With GGA-PBEsol, we obtain for Pd [Fm-3m] (at 6 GPa) a resistivity at 300 K of 7.3 μΩ cm. In experiments on Pd (Fm-3m) at ambient pressure, the resistivity is 10.8 μΩ cm (293 K).
Calculations on NaBi(CO3)2 [C2/c] with HSE06 yield a formation energy of -1.50 eV per atom.
Calculations on Br6Cs2PbSn [P4/mmm, no. 123] (on the lattice of Cs2PbSnI6) with GGA-PBEsol yield a calculated band gap of 1.59 eV.
Calculations on Bi4HgSe7 [C2/m, no. 12] with HSE06 with spin-orbit coupling yield an excess of the least direct gap over the band gap by HSE06 with spin-orbit coupling of 0.02 eV and a narrowing of HSE06's band gap by spin-orbit coupling of 0.67 eV.
With r2SCAN+U, we obtain for Cl4MgMn [Fdd2, no. 43] a density of 2.75 g/cm³ and an energy above competing phases of 22 meV/atom.
Calculations on Rb2BaP2O7 [R-3m] with HSE06 yield a formation energy of -2.55 eV per atom.
With GGA-PBE, we obtain for Nb5Pt6Sn6 [C222] a net magnetic moment of 0.00 μB per atom.
Calculations on α-GeTe with r²SCAN yield a lowest optical phonon at the zone centre (negative if imaginary) of 104.5 cm⁻¹.
With PBE+D3(BJ), we obtain for an ultrathin sheet of MoSe4W [C2/m, no. 12] (2 layers) a cleavage energy of 0.58 J/m².
With mBJ, we obtain for MgO2Zn [P-6m2, no. 187] a calculated smallest direct gap of 3.848 eV. Experiment gives MgO2Zn (alloy, P63mc) a band gap of 4.5 eV (film).
With PET-OMAD-S (machine-learned potential), we obtain for TiWAlC [P-6m2] a bulk modulus of 169 GPa.
With r²SCAN, we obtain for NaSe2V [R-3m, no. 166] a density of 4.57 g/cm³, an energy above competing phases of 9 meV/atom and a cohesive energy of 3.84 eV/atom. Experiment gives it a density of 4.63 g/cm³ (type II, NaCrS2 type, 300 K, X-ray density, X-ray diffraction).